Simulation summary

formula; space group; case; method; result; experimental value
CrNiPd2; P4/mmm; -; DFT (r2SCAN); "resistivity × MFP, worst axis 9.08 ×10⁻¹⁶ Ω m²; degree of transport spin polarisation -3 %"; -
trigonal TiMoSiC3; P3m1, #156; neutral missing C atom (v_C) (site 2 of 6), 48-atom cell; DFT-PBEsol; density of states within about 0.4 eV of the Fermi energy 0.230 states/eV per atom; -
rhombohedral RaSrSe2; R-3m, #166; -; r²SCAN+rVV10 shifted to the HSE06 gap; "long-wavelength index of refraction 2.18; ion-clamped dielectric constant 4.74; refractive index n (λ = 589 nm) 2.29; long-wavelength birefringence 0.011; birefringence (λ = 589 nm) 0.018; Abbe number 13"; -
Ni6Cu2Al; P42/mnm; -; DFT (r2SCAN); "n(Ni 3d) per atom summed over filled states 8.9; normalized first moment of the occupied Ni 3d projected density of states about E_F -1.87 eV; n(Cu 3d) per atom summed over filled states 9.7; normalized first moment of the occupied Cu 3d projected density of states about E_F -3.23 eV; n(Al 3p) per atom summed over filled states 2.6; normalized first moment of the occupied Al 3p projected density of states about E_F -4.33 eV"; -
monoclinic LaHoPdTe3; P21/m, #11; -; r²SCAN+rVV10; formation energy -1.5 eV atom⁻¹; -
tetragonal Li2CrF6; P42/mnm, #136; neutral missing F atom (v_F) (site 1 of 2), 36-atom cell; DFT-PBEsol; "net μ_spin per cell 9 μ_B; maximum spin magnetic moment on a single atom 2.036 μ_B"; -
monoclinic SrY2Si3O10; P21/m, #11; neutral missing O atom (v_O), site 4f at 0.45 0.14 0.18, O-rich; DFT (r2SCAN); ΔE_f 6.0 eV; -
rhombohedral Ta3C2; R-3m, #166; no spin; DFT (r2SCAN); "shear modulus 173 GPa; Young modulus 432 GPa"; -
orthorhombic ZrTaSi; Fmmm, #69; -; DFT (r2SCAN); "shear modulus 120 GPa; Young modulus 293 GPa"; -
monoclinic Ta2PtSe7; C2/m, #12; -; r²SCAN+rVV10; resistivity × MFP, worst axis 703 ×10⁻¹⁶ Ω m²; -
rhombohedral BaPt2Ni; R-3m, #166; -; DFT-PBEsol; "lowest zone-center optical phonon frequency (negative if imaginary) 32.73 1/cm; e-ph resistivity at room temperature (I ∥ ab) 9.254 μΩ·cm; e-ph resistivity at room temperature (I ∥ c) 147.0 μΩ·cm; electron-phonon mass enhancement parameter λ 0.292; conduction-electron mean free path at room temperature 10.07 nm"; -
BaCO3; R3m; -0.5% biaxial strain in the (0001) plane; WC; volume per atom 15 Å3/atom; unstrained BaCO3 (Pnma): volume = 15.22 Å³/atom (diffraction)